DFT results

amorphous Sb55Te40S5; r²SCAN+rVV10 (remark: a learned potential made the glass); ρ 5.889 g/cc; Young's modulus (Y) 24.396 GPa; average coordination number 2.770; average nearest-neighbor bond length 2.876 angstrom; energy of formation from the elements 0.023 eV atom⁻¹
Ba8Sb3AsI4 (R-3m); r²SCAN+rVV10; formation energy -1.69 eV atom⁻¹
ordered Ba₁.₅Ca₀.₅Si (Ibam), K_{Ba} defect, 4a site at (0, 0, 0.25); r²SCAN with HSE06 band edges; (0/-1) defect level above the top of the valence band 0.00 eV; (0/-1) defect level below the bottom of the conduction band 0.34 eV
ordered Ba₀.₂₅Sr₀.₂₅Ca₀.₅Se (P2/m), T = 600 K; r²SCAN+rVV10; a-axis lattice thermal conductivity of a single 100 nm grain 1.9 W/m·K; b-axis lattice thermal conductivity of a single 100 nm grain 2.1 W/m·K; c-axis κph within one 100 nm crystallite 1.8 W/m·K
Er₂SiO₄Se (Pbcm), T = 300 K; r²SCAN; force from third-order IFCs as % of that from second-order IFCs at classical thermal displacements 14; 100 × τ_4ph⁻¹/τ_total⁻¹ for heat-carrying modes 5; percent of lattice heat conduction due to interband phonon tunneling 10
LaB₂O₄Cl (P1̄), T = 600 K; r²SCAN; force from third-order IFCs as % of that from second-order IFCs at classical thermal displacements 19; 100 × τ_4ph⁻¹/τ_total⁻¹ for heat-carrying modes 20; percent of lattice heat conduction due to interband phonon tunneling 17
barium magnesium niobium oxide (P3̄m1), V_{O} defect, crystallographic site 6i, (x, y, z) = (0.17, 0.83, 0.67); DD-RSH-CAM (remark: further charges may be stable); (+2/+1) defect level above the top of the valence band 4.26 eV; (+2/+1) defect level below the bottom of the conduction band 1.12 eV; (+1/0) defect level above the top of the valence band 4.73 eV; (+1/0) defect level below the bottom of the conduction band 0.65 eV
SrBiScHfO₆ (Pc), temperature: 300; Boltzmann equation in PET-MAD, on a structure that the potential relaxed and DFT didn't; mean lattice thermal conductivity κL at 300 K (BTE, machine learning potential) 1.64 W/m·K; highest principal lattice thermal conductivity at 300 K from the Peierls–Boltzmann equation with a machine-learned force field 1.77 W/m·K; lowest directional lattice thermal conductivity at 300 K from the Boltzmann transport equation with a machine-learning interatomic potential 1.52 W/m·K; max-to-min anisotropy ratio of the phonon thermal conductivity at 300 K from BTE calculations with a machine-learned force field 1.16; average isotopically pure lattice thermal conductivity at 300 K (BTE, machine-learning potential) 1.64 W/m·K; mean relative phonon linewidth at 300 K (BTE, machine-learning potential) 4.79 %
Li2ZnGe (P63/mmc); r²SCAN; 11 component of the elastic stiffness tensor in Voigt notation 146 GPa; 12 component of the elastic stiffness tensor in Voigt notation 32.0 GPa; 13 component of the elastic stiffness tensor in Voigt notation 4.9 GPa; 33 component of the elastic stiffness tensor in Voigt notation 76.6 GPa; 44 component of the elastic stiffness tensor in Voigt notation 28.8 GPa
TlGeO₃ (Pm3̄m); r²SCAN+rVV10; formation energy -1.20 eV atom⁻¹
Bi5CuS8 (C2); HSE06+SOC; S_undoped(300 K) with DOS scattering -545 uV/K; S_undoped(600 K) with DOS scattering -302 uV/K; S_undoped(900 K) with DOS scattering -221 uV/K
LaMnGe (P4/nmm), +2% uniaxial strain along [001], other dimensions held; r²SCAN+SOC; mean density of states in a window of roughly ±0.2 eV centred on EF 0.921 states/eV per atom; highest spin magnetic moment among all atomic sites 3.489 μ_B; magnitude of the largest atomic orbital magnetic moment 0.003 μ_B; vs measured: unstrained LaMnGe (P4/nmm): ordered moment 2.41 μB (for Mn, 280 K, neutron powder diffraction)